{"formula": "TaTiO4I", "sg": "Pmm2, no. 25", "xc": "r2SCAN+rVV10", "min. optical phonon freq. [cm^-1]": -212, "frequency of the highest optical mode at the Γ point (LO–TO splitting included) [cm^-1]": 875}
{"formula": "NiAs-type scandium monotelluride", "xc": "PBEsol", "incompressibility [GPa]": 71}
{"formula": "Ca2NaN", "sg": "Cmcm, no. 63", "xc": "r²SCAN", "maximum atomic magnetic moment μ_max [μ_B]": 0.02, "saturation magnetization [T]": 0.02, "absolute DOS spin polarization at E_F [%]": 11}
{"formula": "Os2ReNb2Ta", "sg": "P-3m1, no. 164", "xc": "r²SCAN", "formation energy from the elements [eV/atom]": -0.29}
{"formula": "InCuAs2S6", "sg": "P31c, no. 159", "xc": "r2SCAN+rVV10", "total magnetic moment per atom [Bohr magnetons per atom]": 0.00}
{"formula": "L12 Pd3Ti", "case": "+0.8% uniaxial strain along [001]", "lab value": "unstrained Pd3Ti (Pm-3m): volume 13.94 Å³/atom (diffraction)", "xc": "MEAM (force field)", "atomic volume [Å^3/atom]": 14.9}
{"formula": "ZrBeN2", "sg": "Pnma, no. 62", "xc": "r²SCAN", "formation energy from the elements [eV/atom]": -1.52}
{"formula": "delafossite copper indium oxide", "case": "neutral In self-interstitial (In_i), 28-atom cell, from the pure elements", "xc": "MACE-MPA-0 (machine-learned potential)", "ΔE_f [eV]": 2.05}